First-principles data

## stannite CZGS
r²SCAN results
bulk modulus K: 83 GPa

## γ-Ca<sub>2</sub>GeO<sub>4</sub>
r²SCAN results
mass per unit volume: 3.56 g/cc
energy relative to the most stable decomposition products: -34 meV atom⁻¹
cohesion energy: 5.58 eV/atom
expt.: density = 3.53 g/cm³ (γ, olivine type)

## Y<sub>6</sub>WTe<sub>2</sub> (P-62m)
r²SCAN+rVV10 results
450 nm reflectance: 41 %
550 nm reflectance: 53 %
633 nm reflectance: 58 %
650 nm reflectance: 59 %

## Na<sub>2</sub>BeGeO<sub>4</sub> (P2<sub>1</sub>/c), calculated at 600 K
r²SCAN results
100 × F<sub>cubic</sub>/F<sub>harmonic</sub> at classical thermal displacements: 23
100 × τ<sub>4ph</sub>⁻¹/τ<sub>total</sub>⁻¹ for heat-carrying modes: 22
tunnelling contribution as a percentage of thermal conductivity: 36

## Li7Sn2 (Cmmm), electrons
r²SCAN + SOC results
remark: The undoped crystal's own electrons and holes change the coefficient by 10 μV/K or more up to 10²¹ per cm³ at 300 K, up to 10²¹ at 600 K and up to 10²¹ at 900 K, and the second set's often at heavier doping and lower temperature too. Those values hang on the overlap, and on giving electrons and holes the same relaxation time. r2SCAN can close a real gap. HSE06 gives these bands no gap
Seebeck coefficient α for a doping density of 1e+18/cm³ at room temperature: -7 uV/K
Seebeck coefficient α for a doping density of 1e+19/cm³ at room temperature: -7 uV/K
Seebeck coefficient α for a doping density of 1e+20/cm³ at room temperature: -7 uV/K
Seebeck coefficient α for a doping density of 1e+21/cm³ at room temperature: -5 uV/K

## NaLa2TaO6 (P21/c)
r²SCAN results
single-crystal elastic constant C11: 204 GPa
single-crystal elastic constant C12: 85.3 GPa
single-crystal elastic constant C13: 68.7 GPa
single-crystal elastic constant C22: 175 GPa
single-crystal elastic constant C23: 74.4 GPa
single-crystal elastic constant C33: 154 GPa

## CdZn<sub>7</sub>SeTe<sub>7</sub> (P1)
LC-ωPBE results
computed widest DOS gap near the Fermi level E<sub>F</sub>: 6.263 eV
computed energy separation between the highest filled and lowest empty states: 6.263 eV

## MoFe<sub>4</sub>Ir (F-43m)
r²SCAN results
unscreened plasma frequency: 3.49 eV
Fermi-surface rms average of v<sub>F</sub>: 2.81 ×10⁵ m/s
figure of merit ρ<sub>0λ</sub>: 12.3 ×10⁻¹⁶ Ω m²
spin polarization of the current: 6 %

## Pb<sub>2</sub>Nb<sub>2</sub>O<sub>3</sub>(SeO<sub>3</sub>)<sub>4</sub> (C2/c)
r²SCAN+D4 results
V/N: 15.5 Å³ per atom
expt.: volume = 15.45 Å³/atom (293 K, diffraction)

## a-Se<sub>0.56</sub>Sb<sub>0.44</sub>
r²SCAN+rVV10 results
remark: a learned potential made the glass
dens.: 5.27 g/cc

## SrSc2O4 (Pnma)
rMS-RPBEl results
computed lowest direct band-gap energy E<sub>dir</sub>: 3.908 eV

## Bi<sub>4</sub>(P<sub>2</sub>Se<sub>6</sub>)<sub>3</sub> (P-1), (-111) face, top layer 6 Se, then Se, from the bulk band edges
r²SCAN+rVV10 results
E<sub>vac</sub> − E<sub>CBM</sub>: 4.28 eV

## SbNS (P2<sub>1</sub>/c)
r²SCAN+rVV10 results
E<sub>form</sub>: -0.10 eV/atom

## Mn<sub>3</sub>Sn (Fm-3m)
r²SCAN results
V/N: 16.3 Å³ per atom
expt.: Mn3Sn (P63/mmc): volume = 15.77 Å³/atom (diffraction)

## Zn<sub>4</sub>MnSe<sub>4</sub>S (Imm2)
HSE06 results
computed smallest direct band-gap energy E<sub>g</sub>,dir: 2.69 eV

## amorphous Fe<sub>0.67</sub>B<sub>0.2</sub>W<sub>0.08</sub>Zr<sub>0.05</sub> alloy
r²SCAN results
remark: a learned potential made the glass
dens.: 8.56 g/cc

## wurtzite BeO (P63mc), Li on Be's site
HSE06 results
remark: further charges may be stable
trap level E<sub>t</sub> − E<sub>v</sub> (+1/0): 0.22 eV
trap depth E<sub>c</sub> − E<sub>t</sub> (+1/0): 9.36 eV
trap level E<sub>t</sub> − E<sub>v</sub> (0/−1): 0.84 eV
trap depth E<sub>c</sub> − E<sub>t</sub> (0/−1): 8.74 eV

## VAlB4 (P6/mmm)
r²SCAN results
bulk modulus K: 222 GPa

## CuGa<sub>3</sub>P<sub>2</sub>Se<sub>2</sub> (P-4m2), calculated at 600 K
r²SCAN results
wavenumber below which modes carry 50% of the heat in a polycrystal with 100 nm grains: 69 1/cm
wavenumber below which modes carry 90% of the heat in a polycrystal with 100 nm grains: 123 1/cm

## cuprite Cu<sub>2</sub>O
HSE06 results
HSE06 bulk modulus: 113 GPa
modulus of rigidity from HSE06: 11 GPa
Young's modulus E from the HSE06 hybrid functional: 33 GPa
expt.: bulk modulus = 111.96 GPa (298 K, adiabatic), shear modulus = 10.35 GPa (cuprite), Young's modulus = 30.12 GPa (cuprite, 293 K)

## CsRbAgBi (P2<sub>1</sub>/m)
DD-r²SCANH results
computed lowest direct band-gap energy E<sub>dir</sub>: 1.621 eV

## Ba<sub>2</sub>Si (Pnma), H interstitial (H<sub>i</sub>), optimal growth conditions for forming the defect
r²SCAN with HSE06 band edges results
defect formation energy with E<sub>F</sub> halfway between the VBM and CBM: 0.47 eV

## IrPd<sub>2</sub>Pt (P4mm)
r²SCAN results
CIELAB lightness L*: 90
CIE 1976 a* coordinate: 0.00
CIE 1976 b* coordinate: 3
CIELAB chroma C*: 3

## Mg2Si (Fm-3m), +2.4% uniaxial strain along [111]
PBEsol+D3(BJ) results
V/N: 21.0 Å³ per atom
expt.: unstrained Mg2Si (Fm-3m): volume = 21.34 Å³/atom (diffraction)